## Ba5SnGe2 (I4/mcm)
DFT-r2SCAN results
bulk resistivity times mean free path along the axis where the product is largest: 499 ×10⁻¹⁶ Ω m²

## Ca5Co2Sc2O12 (C2, no. 5)
r2SCAN+U results
energy above hull (E_hull): 71 meV/atom
density: 3.90 g/cm³

## AuPb2 on AlGaSb2(110)
r2SCAN with HSE06 band edges results
remark: this method failed its lab check
Ec − EF at the interface: 0.57 eV
EF − Ev at the interface: 0.28 eV

## monoclinic ZrO2 (P2_1/c, no. 14), substitutional scandium impurity at the zirconium site complexed with a substitutional lanthanum impurity at the zirconium site
DFT-r2SCAN results
remark: the host may rearrange around La_Zr–Sc_Zr(0)
binding energy of the complex (La_Zr× + Sc_Zr× -> (La_Zr–Sc_Zr)×, positive = bound): 1.00 eV

## MgZrSc5Sn (Amm2, no. 38)
DFT (LDA) results
remark: doubtful: it includes the strain energy of another functional's geometry
ΔEf: -0.20 eV per atom

## B3As2P (Cmc2_1, no. 36)
HSE06+D3 results
ΔEf: -0.26 eV per atom

## RhZn2Ge (P6_3/mmc, no. 194)
DFT-r2SCAN results
remark: metallic, and in good metals electrons carry most of the heat
B/G: 2.53
longitudinal speed of sound: 5.01 km/s
S-wave velocity VS: 2.55 km/s
mean sound velocity vm: 2.86 km/s
θ_Debye: 344 K
κ_min: 0.92 W/m·K

## BiZrNbO6 (P-31c)
DFT-HSE06 results
optical dielectric constant: 5.18
index of refraction (n): 2.28
birefringence: 0.109
normal-incidence reflectance below the band gap: 0.152
αe: 17.3 Å³ per formula unit

## KSbO3-type KBiO3
r2SCAN + SOC results
spin-orbit-induced spin splitting in the valence band: 0.00 meV
spin-splitting parameter α of the valence band: 0.00 eV Å
spin splitting ΔCB: 0.00 meV
conduction band spin splitting parameter αc: 0.00 eV Å

## La2Rh2Cu (Immm, no. 71)
DFT-r2SCAN results
average Bader volume of La: 21.7 Å^3
average Bader volume of Rh: 22.6 Å^3
average Bader volume of Cu: 17.4 Å^3

## Rb2Pm2PaS6 (C2/m, no. 12)
r2SCAN+rVV10 results
remark: 4f levels left out
energy above hull (E_hull): 17 meV/atom
density: 4.33 g/cm³
total magnetization excluding 4f moments: 1 μB per formula unit
ΔEf with SOC: -2.057 eV per atom

## Nd2ZnSi3 (P6/mmm, no. 191)
DFT-r2SCAN results
remark: 4f moments left out
magnetization M: 0.00 Bohr magnetons per atom

## Sr3Sb4S9 (Pna2_1, no. 33)
r2SCAN+rVV10 results
energy above hull (E_hull): 0.0 meV/atom
cohesive energy (E_coh): 3.96 eV per atom
density: 4.30 g/cm³
ΔEf with SOC: -1.161 eV per atom

## Na3Ca3IO8 (R-3m)
DFT-HSE06 results
calculated band gap: 2.57 eV

## Ba3Al2P4 (Pnma, no. 62), conduction-band electrons
HSE06 + SOC results
highest power factor normalised by the relaxation time at 300 K: 11 ×10¹⁰ W/(m K² s)
highest power factor normalised by the relaxation time at 600 K: 21 ×10¹⁰ W/(m K² s)
highest power factor normalised by the relaxation time at 900 K: 26 ×10¹⁰ W/(m K² s)

## Fr2KCdF6 (Fm-3m, no. 225)
DFT-r2SCAN results
Fermi-level DOS including spin-orbit effects: 0.79 per eV per atom

## CaMgSe2 (R-3m, no. 166)
DFT-r2SCAN results
abs(CQ) for Mg: 0.689 MHz
position of the highest-frequency peak in the magnesium NQR spectrum: 0.207 MHz
selenium electric field gradient (Vzz): -1.18 ×10²¹ V/m²
asymmetry parameter η of the Se EFG tensor: 0.00

## LiVPtZn (F-43m, no. 216)
DFT-HSE06 results
density: 9.954 g/cm³
mean nearest-neighbour distance: 2.584 Å
a: 5.967 Å
⟨dNN⟩ (V site, 8-fold coordination): 2.584 Å

## Nb3Sb (Pm-3n)
DFT-r2SCAN results
shear modulus: 87 GPa
modulus of elasticity in tension: 225 GPa

## Ca2Cu5Ga5 (Pmmm, no. 47)
DFT-r2SCAN results
cell volume per atom: 16.3 Å^3/atom

## rock-salt SnTe, biaxially strained by +1% in the (111) plane
PBEsol+SOC results
remark: without LO-TO splitting
maximum zone-center phonon frequency (no LO-TO splitting): 26 cm^-1
experiment: unstrained SnTe (rock salt, Fm-3m): zone-centre TO phonon = 3.2 meV (4 K)

## Gd2S2Te (P-3m1, no. 164), at the lattice parameters of Ac2S2Te
DFT-HSE06 results
calculated band gap: 2.14 eV

## Ti3GeO8 (C222), Cl on O's site, site 8l at 0.25 0.46 0.75
r2SCAN with HSE06 band edges results
remark: further charges may be stable
(+1/0) thermodynamic transition level above the valence band edge: 3.67 eV
donor ionization energy (+1/0): 0.29 eV

## ScNiP (Pnma), (210) surface, ending in P over Sc
DFT-r2SCAN results
γ_surf: 1.40 J/m2

## LaAg5F8 (I-4m2, no. 119)
r2SCAN shifted to the HSE06 gap results
refractive index in the long-wavelength limit: 1.76
optical dielectric constant: 3.09
refractive index n (λ = 589 nm): 1.79
static electronic birefringence: 0.010
birefringence at 589 nm: 0.019
reciprocal dispersive power: 24

## MnSi (P21/c)
DFT-r2SCAN results
average Bader charge of Mn: 0.16 e
average Bader charge of Si: -0.16 e

## Si74C20N6 glass (at.%, 2.515 g/cm3)
r2SCAN with HSE06's shift results
remark: a learned potential made the glass; this method failed a lab check: refractive index
n(633 nm): 3.675

## CaSnO3 (C2/c, no. 15)
DFT-r2SCAN results
calculated band gap: 3.05 eV
experiment: CaSnO3 (Pnma): optical gap = 4.44 eV (at an unstated temperature)

## MnAs2O4 (P4_2/mbc, no. 135)
r2SCAN+U results
Mn c-axis RMS displacement at 298 K: 0.080 Å
rms thermal displacement of Mn atoms normal to the c axis at 298 K: 0.104 Å
As c-axis RMS displacement at 298 K: 0.090 Å
rms thermal displacement of As atoms normal to the c axis at 298 K: 0.103 Å
O c-axis RMS displacement at 298 K: 0.089 Å
rms thermal displacement of O atoms normal to the c axis at 298 K: 0.126 Å

## Ni2In (Cmcm, no. 63)
DFT-r2SCAN results
cell volume per atom: 13.5 Å^3/atom
experiment: Ni2In (P63/mmc): volume = 12.97 Å³/atom (diffraction)

## Ba2Sc2(B2O5)(BO3)2 (C2/c, no. 15)
DFT-HSE06 results
optical dielectric constant: 3.11
index of refraction (n): 1.76
birefringence: 0.035
normal-incidence reflectance below the band gap: 0.076
αe: 23.1 Å³ per formula unit

## Pb3MgSnS5 (R3m, no. 160)
DFT-r2SCAN results
remark: without LO-TO splitting
maximum zone-center phonon frequency (no LO-TO splitting): 283 cm^-1